Simulation summary

Calculations on Y4Th2HfO12 (P-1) with DFT-r2SCAN yield a density of 7.25 g/cm³ and a cohesive energy of 7.57 eV/atom.

Calculations on RuCo3Al4 (P4/mmm) with DFT-PBE (remark: doubtful: it includes the strain energy of another functional's geometry) yield a formation energy of -0.5 eV per atom.

With DD-r²SCANH, we obtain for NaLiSiO₃ (Cc) a calculated band gap of 8.9 eV.

Calculations on K2LiVCl6 (Fm-3m) with r²SCAN+rVV10 yield a density of 2.50 g/cm³ and a cohesive energy of 3.67 eV/atom.

With DFT-r2SCAN, we obtain for V₆O₁₃ (hexavanadium tridecaoxide) (Cm) (remark: the magnetic order is undecided) a largest atomic moment of 0.92 μB, a magnetisation of 0.21 T, a size of the spin polarisation at Fermi level of 100 % and a lead of parallel spins over the best other order of 0.0 meV per magnetic atom.

With DFT-r2SCAN, we obtain for RhIrO4 (Cmmm) a density of 9.47 g/cm³, an energy above competing phases of -8 meV/atom and a cohesive energy of 4.97 eV/atom.

Calculations on a nanosheet of WMoO₄Br₄ (Pm) (2 layers) with optB88-vdW yield a cleavage energy of 0.2 J/m².

Calculations on FeSi-type PtGa with linear response in PBEsol yield an electron-phonon coupling λ of 0.23.

With DFT-r2SCAN, we obtain for ZrWC2 (P-6m2) a resistivity times mean free path, ρλ (along c) of 16.74 10⁻¹⁶ Ω m².

Calculations on LiScTe₂ (P-3m1) (element: Sc) with r²SCAN+U+V (U and V by linear response) yield a largest moment of an atom by r2SCAN+U+V of 0.00 μB.

Calculations on Li4Ba5Cd2S9 (R3m) with r²SCAN+rVV10 yield a density of 3.93 g/cm³, an energy above competing phases of 86 meV/atom and a cohesive energy of 4.17 eV/atom.

With PET-MAD-S 1.6 (machine-learned potential), we obtain for Sr₂PBr (R-3m) a formation energy of -1.9 eV per atom.

With DFT-r2SCAN, we obtain for SrS₂ (strontium disulfide) (P4/mbm) a formation energy of -1.6 eV per atom.

Calculations on MnTiF₅ (P-1) with DFT-r2SCAN yield a volume of 13 Å³ per atom.

Calculations on CdTe (cadmium telluride) (P6₃/mmc) with LAK yield a volume of 31 Å³ per atom. When CdTe (F-43m) is measured, the volume is 34.01 Å³/atom (diffraction).

With DFT-PBE, we obtain for BaLaTi2O6 (P4/mmm) a calculated band gap of 0.0 eV.

Calculations on CsSbF₆ (cesium hexafluoroantimonate) (R-3) with PBE0@PBE yield a calculated band gap of 8.4 eV.

Calculations on CaZnSn (F-43m) with HSE06, of the electrons alone, at long wavelengths yield a birefringence of 0.000 and a refractive index of 3.950.

Calculations on TlLu₆Sc₅O₁₈ (P2₁/c) with DFT-HSE06 yield a density of 8.01 g/cm³ and an energy above competing phases of 69 meV/atom.

With r²SCAN+U, we obtain for MgCoO₂ (Fd-3m) a volume of 9 Å³ per atom.

Calculations on La₃Cu₂Br₂ (P-3m1) with DFT-r2SCAN yield a bulk modulus of 44 GPa.

With DFT-r2SCAN, we obtain for hcp Mg (P63/mmc) (+3% biaxial strain in the (0001) plane) a resistivity times mean free path, ρλ (in the basal plane) of 10.91 10⁻¹⁶ Ω m², a resistivity times mean free path, ρλ (along c) of 10.93 10⁻¹⁶ Ω m² and a mean in-plane stress, positive in tension of 2.055 GPa.

Calculations on Pt₂In₃ (P-3m1) with DFT-r2SCAN yield a calculated band gap of 0.0 eV.

With DFT-r2SCAN, we obtain for YCuAl (P-62m) a magnetic moment of 0.0 μB per atom.

Calculations on Ba₃Zr₃O₆N₂ (C2/m) with r²SCAN+rVV10 yield a volume of 16 Å³ per atom.

Calculations on a nanosheet of GeBi₂Te₄ (+1% biaxial strain in its plane) with optB88-vdW (remark: doubtful) yield an electron affinity of 4.7 eV.

Calculations on L12 LaPd₃ (Pm-3m) (-1.2% biaxial strain in the (001) plane) with DFT-PBEsol yield a lowest optical phonon at the zone centre (negative if imaginary) of 99.99 cm⁻¹, a resistivity from phonons at 300 K (in the basal plane) of 7.141 μΩ cm, a resistivity from phonons at 300 K (along c) of 7.142 μΩ cm, an electron-phonon coupling constant λ of 0.116 and an electrons' mean free path at 300 K of 27.23 nm.

Calculations on Li₂FeVO₄ (Imm2) with DFT-HSE06 yield a calculated least direct gap of 2.35 eV and a density of 4.35 g/cm³.

Calculations on CsBaP (P4/nmm) with DFT-HSE06 yield a calculated band gap of 1.8 eV.

With HSEsol, we obtain for BaCu2S2 (I4/mmm) (+2% biaxial strain in the (001) plane) a calculated smallest direct gap of 1.055 eV. Experiment gives unstrained BaCu2S2 (α, Pnma) a band gap of 2.3 eV.

With DFT-r2SCAN, we obtain for TlAgTe₂ (P-4m2) a formation energy of -0.2 eV per atom. Experiment gives TlAgTe2 (phase not stated) a formation enthalpy of -71.5 kJ/mol (298 K, EMF).

Calculations on breithauptite (nickel antimonide) (at 10 GPa) with WC yield a volume of 16 Å³ per atom. In experiments on NiSb (P63/mmc) at ambient pressure, the volume is 17.22 Å³/atom (diffraction).